Simulation summary

Compound  Space group  System  measured  Theory  Remark  Mean atomic volume [Å^3/atom]
AlAg4Mg  Amm2  -  -  DFT (r2SCAN)  -  17.0
WMoTl2BaO8  R3m  -  -  DFT (r2SCAN)  -  18.1
NbNi4  Imma  -  -  DFT (r2SCAN)  -  11.8
CoVSrP2  I-4m2  -  -  DFT (r2SCAN)  doubtful  18.0
NdK3Si2O7  P6_3/mcm  -  -  DFT (r2SCAN)  -  16.5
LaRuPbSi  P21/m  -  -  MACE-MPA-0 (machine-learned potential)  -  22.7
AgKF2  P6_3/mmc  -  -  DFT-PBEsol  -  16.2
SnBaP  P4/nmm  -  -  DFT (r2SCAN)  -  32.7
infinite-layer NiLaO2  -  uniaxially strained by +2.4% along [001]  -  hybrid DFT (HSE06)  -  13.4
Ta5Se2  I4/mmm  -  -  r2SCAN+rVV10  -  18.8
RhCo4S8  C2/m  -  -  DFT (r2SCAN)  -  15.4
VMgLi2F6  R3  -  -  r2SCAN+U  -  10.4
SnPb4S5  C2/m  -  -  SevenNet-l3i5 (machine-learned potential)  -  26.7
MgBaSe2  Pmmn  -  -  DFT (r2SCAN)  -  28.9
Bi2MgSc  R3m  -  -  r2SCAN+rVV10  -  27.8
GeAs2S4  R-3m  -  -  DFT (LDA)  -  18.9
Sn2Al4FeSc2  I4/mmm  -  -  hybrid DFT (HSE06)  -  18.7
HfBaAsPO8  Cm  ε_biax = +2.4% in the (100) plane  -  DFT-PBEsol  -  15.7
GaMnHf  I4mm  -  -  PET-OMat-S (machine-learned potential)  -  15.5
rock-salt lead(II) selenide  Fm-3m  -  volume 28.45 Å³/atom (120 K, diffraction)  optB86b-vdW  -  29.1
Y2LuLaO6  Pm  -  -  DFT-PBEsol  -  13.7
Cd5S3SeTe  R3m  at p = 2 GPa  -  DFT-PBEsol  -  21.1
WTi3N4  P3m1  -  -  PET-OMat-S (machine-learned potential)  -  12.2
BiSb3As4Se4  Cm  -  -  r2SCAN+D3(BJ)  -  26.8